Computed values

## chekhovichite (Bi2Te4O11)
r2SCAN results
per-atom electron population of the occupied Te(5p) states: 1.9
VBM-referenced center of mass of the occupied Te 5p partial DOS: -4.21 eV
per-atom electron population of the occupied O(2p) states: 5.0
VBM-referenced center of mass of the occupied O 2p partial DOS: -2.70 eV

## hexagonal ZrTe (P63mc)
LDA results
cell volume per atom: 26.3 Å³/atom
experiment: ZrTe (P-6m2): volume 23.68 Å³/atom (diffraction)

## tetragonal In2CoSe4 (I-42m)
r2SCAN+rVV10 results
per-atom electron population of the occupied Co(3d) states: 7.4
VBM-referenced center of mass of the occupied Co 3d partial DOS: -2.21 eV
per-atom electron population of the occupied In(5s) states: 1.0
VBM-referenced center of mass of the occupied In 5s partial DOS: -5.94 eV
per-atom electron population of the occupied In(5p) states: 1.6
per-atom electron population of the occupied Se(4p) states: 4.6

## orthorhombic MgCdBaTe3 (Cmcm)
PET-MAD-S 1.6 (machine-learned potential) results
cell volume per atom: 32.7 Å³/atom

## Ba2Cu2CmNbO8 (P4/mmm)
r2SCAN shifted to the HSE06 gap results
calculated offset of the absorption onset above the band gap: 0.05 eV
direct optical absorption onset E_onset at 10 μm⁻¹: 2.46 eV
direct-transition absorption coefficient α(589 nm): 0.93 per μm
ideal solar conversion efficiency of a 0.5 micron thick PV cell without phonon-assisted absorption: 19.9 %

## tetragonal ZnLaPO (P4/nmm), at a temperature of 600 K
r2SCAN results
cubic anharmonicity of the forces at classical thermal amplitudes as a percentage of the harmonic term: 24
percentage of the inverse lifetime of heat-carrying phonons due to four-phonon collisions: 12
Wigner coherence term as a percentage of total κ_L: 5

## monoclinic ScNiLa2O6 (P21/c)
HSE06 results
highest Ni on-site moment magnitude within atom-centered spheres: 0.89 μB

## rhombohedral Ru3CaO12 (R3c)
r2SCAN results
density of states at the Fermi level: 0.49 per eV per atom

## cubic Be4TcTi (F-43m)
r2SCAN results
imaginary part of the interband dielectric function at 3 eV: 26
imaginary part of the interband dielectric function at 5 eV: 6.4

## trigonal HgZn5Se3Te3 (P3m1)
PBEsol results
median energy of optical excitations: 4.241 eV

## trigonal Ga2Mn2Se5 (P-3m1)
r2SCAN+rVV10 results
m_e*: 0.17 m₀

## monoclinic PbTcP2O8 (C2/m)
r2SCAN results
calculated E_g: 1.89 eV

## CoI3 (R-3)
r2SCAN results
remark: doubtful: it includes the strain energy of another functional's geometry
formation enthalpy: -0.36 eV/atom

## orthorhombic PaS2I (Pmmn), at a temperature of 300 K
r2SCAN+rVV10 results
median MFP of heat-carrying phonons: 25 nm
median group speed of heat-conducting phonon modes: 1.6 km s⁻¹
median lifetime of heat-carrying phonons: 17 ps

## In5Zn (Pmma)
PBEsol results
B_0: 45 GPa

## monoclinic Mo12CoZn11O48 (C2)
r2SCAN+U results
D_calc: 1.77 g/cm³
energy above the convex hull of competing phases: 60 meV/atom